First-principles data

[r2SCAN+rVV10 shifted to the HSE06 gap] tetragonal C8H8Cl2CoN4 in I4122: refractive index n (λ → ∞) = 1.73, electronic dielectric constant = 3.00, n(589 nm) = 1.77, static electronic birefringence = 0.013, birefringence at 589 nm = 0.016, νd = 30
[r2SCAN+U+rVV10 shifted to the HSE06 gap] monoclinic Mg2NiBr6 in C2/m: refractive index n (λ → ∞) = 1.90, electronic dielectric constant = 3.60, n(589 nm) = 1.94, static electronic birefringence = 0.044, birefringence at 589 nm = 0.051, νd = 28
[r2SCAN+U shifted to the HSE06 gap] monoclinic Bi2NiZrO6 in P21/c: refractive index n (λ → ∞) = 2.41, electronic dielectric constant = 5.82, n(589 nm) = 2.51, static electronic birefringence = 0.043, birefringence at 589 nm = 0.047, νd = 20
[r2SCAN+U shifted to the HSE06 gap] LaMn3Sc4O12 in Im-3: refractive index n (λ → ∞) = 2.14, electronic dielectric constant = 4.57, n(589 nm) = 2.20, νd = 25, lowest photon energy with direct absorption coefficient α_dir ≥ 1 μm⁻¹ = 4.26 eV, computed optical absorption onset relative to Eg = 0.12 eV
[r2SCAN shifted to the HSE06 gap] triclinic Sb2(HPO3)3 in P-1: refractive index n (λ → ∞) = 1.74, electronic dielectric constant = 3.01, n(589 nm) = 1.77, static electronic birefringence = 0.073, birefringence at 589 nm = 0.079, νd = 35
[r2SCAN shifted to the HSE06 gap+SOC] trigonal KBiMo2O8 in P-3m1: refractive index n (λ → ∞) = 1.94, electronic dielectric constant = 3.77, n(589 nm) = 2.01, static electronic birefringence = 0.014, birefringence at 589 nm = 0.001, νd = 19
[r2SCAN shifted to the HSE06 gap] triclinic GdNb2O6 in P-1: refractive index n (λ → ∞) = 2.47, electronic dielectric constant = 6.10, n(589 nm) = 1.46, static electronic birefringence = 0.734, birefringence at 589 nm = 0.976, lowest photon energy with direct absorption coefficient α_dir ≥ 1 μm⁻¹ = 1.50 eV
[r2SCAN+U+rVV10 shifted to the HSE06 gap] trigonal nickel silicate hydroxide in P31m: refractive index n (λ → ∞) = 1.67, electronic dielectric constant = 2.78, n(589 nm) = 1.68, static electronic birefringence = 0.014, birefringence at 589 nm = 0.013, νd = 58
[r2SCAN shifted to the HSE06 gap] monoclinic Cs3RbRe2O8 in C2/m: refractive index n (λ → ∞) = 1.78, electronic dielectric constant = 3.15, n(589 nm) = 1.85, static electronic birefringence = 0.096, birefringence at 589 nm = 0.138, lowest photon energy with direct absorption coefficient α_dir ≥ 1 μm⁻¹ = 2.27 eV
[r2SCAN+U shifted to the HSE06 gap] monoclinic BaVO3 in Cm: refractive index n (λ → ∞) = 2.75, electronic dielectric constant = 7.59, n(589 nm) = 1.82, static electronic birefringence = 0.444, birefringence at 589 nm = 0.584, lowest photon energy with direct absorption coefficient α_dir ≥ 1 μm⁻¹ = 1.34 eV
[r2SCAN+rVV10 shifted to the HSE06 gap] monoclinic Na3TlIn2Br6 in C2/m: refractive index n (λ → ∞) = 2.03, electronic dielectric constant = 4.12, n(589 nm) = 2.12, static electronic birefringence = 0.070, birefringence at 589 nm = 0.076, νd = 14
[r2SCAN+rVV10 shifted to the HSE06 gap] monoclinic Ag3SbBr2Cl6 in C2/m: refractive index n (λ → ∞) = 2.59, electronic dielectric constant = 6.71, n(589 nm) = 1.39, static electronic birefringence = 0.668, birefringence at 589 nm = 1.162, lowest photon energy with direct absorption coefficient α_dir ≥ 1 μm⁻¹ = 1.20 eV
[r2SCAN shifted to the HSE06 gap] monoclinic LiTaSe3 in C2: refractive index n (λ → ∞) = 3.19, electronic dielectric constant = 10.2, n(589 nm) = 2.88, static electronic birefringence = 0.971, birefringence at 589 nm = 1.139, lowest photon energy with direct absorption coefficient α_dir ≥ 1 μm⁻¹ = 1.27 eV
[r2SCAN+rVV10 shifted to the HSE06 gap] 2H-vanadium disulfide: refractive index n (λ → ∞) = 4.87, electronic dielectric constant = 23.7, n(589 nm) = 3.31, static electronic birefringence = 2.614, birefringence at 589 nm = 0.760, lowest photon energy with direct absorption coefficient α_dir ≥ 1 μm⁻¹ = 0.68 eV
[r2SCAN+U shifted to the HSE06 gap] monoclinic Sr3Co2WO9 in C2/m: refractive index n (λ → ∞) = 2.28, electronic dielectric constant = 5.19, n(589 nm) = 2.44, static electronic birefringence = 0.019, birefringence at 589 nm = 0.068, lowest photon energy with direct absorption coefficient α_dir ≥ 1 μm⁻¹ = 2.62 eV
[r2SCAN+U shifted to the HSE06 gap] Ca3Mo2Si3O12 in Ia-3d: refractive index n (λ → ∞) = 1.89, electronic dielectric constant = 3.57, n(589 nm) = 1.92, νd = 38, lowest photon energy with direct absorption coefficient α_dir ≥ 1 μm⁻¹ = 3.93 eV, computed optical absorption onset relative to Eg = 0.54 eV
[r2SCAN shifted to the HSE06 gap] orthorhombic Ag4BrClF2 in Pmmn: refractive index n (λ → ∞) = 2.02, electronic dielectric constant = 4.08, n(589 nm) = 2.12, static electronic birefringence = 0.095, birefringence at 589 nm = 0.120, lowest photon energy with direct absorption coefficient α_dir ≥ 1 μm⁻¹ = 2.82 eV
[r2SCAN shifted to the HSE06 gap] orthorhombic zinc gallate in Imma: refractive index n (λ → ∞) = 1.90, electronic dielectric constant = 3.62, n(589 nm) = 1.93, static electronic birefringence = 0.011, birefringence at 589 nm = 0.010, νd = 40 [experiment: ZnGa2O4 (Fd-3m): electronic permittivity 3.78 (single crystal, infrared ellipsometry); ZnGa2O4 (spinel, Fd-3m): refractive index 2.074 (single crystal, at 300 nm, ellipsometry)]
[r2SCAN+U+rVV10 shifted to the HSE06 gap] monoclinic Na3MoBr7 in Cm: refractive index n (λ → ∞) = 1.94, electronic dielectric constant = 3.75, n(589 nm) = 1.83, static electronic birefringence = 0.208, birefringence at 589 nm = 0.384, lowest photon energy with direct absorption coefficient α_dir ≥ 1 μm⁻¹ = 1.46 eV
[r2SCAN+rVV10 shifted to the HSE06 gap] trigonal BaTaSbS6 in P312: refractive index n (λ → ∞) = 2.80, electronic dielectric constant = 7.83, n(589 nm) = 3.17, static electronic birefringence = 0.341, birefringence at 589 nm = 0.371, lowest photon energy with direct absorption coefficient α_dir ≥ 1 μm⁻¹ = 1.09 eV
[r2SCAN+rVV10 shifted to the HSE06 gap] TlPbYCl6 in P-31c: refractive index n (λ → ∞) = 1.86, electronic dielectric constant = 3.47, n(589 nm) = 1.91, static electronic birefringence = 0.051, birefringence at 589 nm = 0.056, νd = 25
[r2SCAN+U shifted to the HSE06 gap] tetragonal MnGaNbO6 in P42nm: refractive index n (λ → ∞) = 2.41, electronic dielectric constant = 5.79, n(589 nm) = 2.54, static electronic birefringence = 0.137, birefringence at 589 nm = 0.140, lowest photon energy with direct absorption coefficient α_dir ≥ 1 μm⁻¹ = 3.28 eV
[r2SCAN+rVV10 shifted to the HSE06 gap] monoclinic C14H15NO2S2 in P21: refractive index n (λ → ∞) = 1.75, electronic dielectric constant = 3.08, n(589 nm) = 1.79, static electronic birefringence = 0.217, birefringence at 589 nm = 0.242, νd = 27
[r2SCAN shifted to the HSE06 gap] NaCuRhF6 in P42nm: refractive index n (λ → ∞) = 1.70, electronic dielectric constant = 2.90, n(589 nm) = 1.77, static electronic birefringence = 0.045, birefringence at 589 nm = 0.052, νd = 11
[r2SCAN shifted to the HSE06 gap] orthorhombic SrYAuSe2S in Cmcm: refractive index n (λ → ∞) = 2.66, electronic dielectric constant = 7.09, n(589 nm) = 2.95, static electronic birefringence = 0.018, birefringence at 589 nm = 0.079, lowest photon energy with direct absorption coefficient α_dir ≥ 1 μm⁻¹ = 2.27 eV
[r2SCAN+rVV10 shifted to the HSE06 gap] triclinic C5H9CuNO5 in P-1: refractive index n (λ → ∞) = 1.61, electronic dielectric constant = 2.59, n(589 nm) = 1.63, static electronic birefringence = 0.161, birefringence at 589 nm = 0.167, νd = 38
[r2SCAN shifted to the HSE06 gap] trigonal Cs2NdHoO4 in P-3m1: refractive index n (λ → ∞) = 1.93, electronic dielectric constant = 3.72, n(589 nm) = 1.97, static electronic birefringence = 0.053, birefringence at 589 nm = 0.053, νd = 35
[r2SCAN shifted to the HSE06 gap] cubic gold(I) sulfide in Pn-3m: refractive index n (λ → ∞) = 2.61, electronic dielectric constant = 6.84, n(589 nm) = 2.81, νd = 9.7, lowest photon energy with direct absorption coefficient α_dir ≥ 1 μm⁻¹ = 2.89 eV, computed optical absorption onset relative to Eg = 0.00 eV
[r2SCAN+rVV10 shifted to the HSE06 gap] RbMgScCl6 in P-31c: refractive index n (λ → ∞) = 1.65, electronic dielectric constant = 2.73, n(589 nm) = 1.68, static electronic birefringence = 0.010, birefringence at 589 nm = 0.011, νd = 38
[r2SCAN+rVV10 shifted to the HSE06 gap] C13H18N4O2 in P-1: refractive index n (λ → ∞) = 1.70, electronic dielectric constant = 2.90, n(589 nm) = 1.73, static electronic birefringence = 0.285, birefringence at 589 nm = 0.322, νd = 30
[r2SCAN shifted to the HSE06 gap] triclinic potassium europium double molybdate in P-1: refractive index n (λ → ∞) = 1.96, electronic dielectric constant = 3.84, n(589 nm) = 2.01, static electronic birefringence = 0.031, birefringence at 589 nm = 0.031, νd = 19
[r2SCAN+rVV10 shifted to the HSE06 gap] monoclinic Sr3ScSb3 in P21/c: refractive index n (λ → ∞) = 2.87, electronic dielectric constant = 8.26, n(589 nm) = 4.02, static electronic birefringence = 0.122, birefringence at 589 nm = 0.608, lowest photon energy with direct absorption coefficient α_dir ≥ 1 μm⁻¹ = 1.76 eV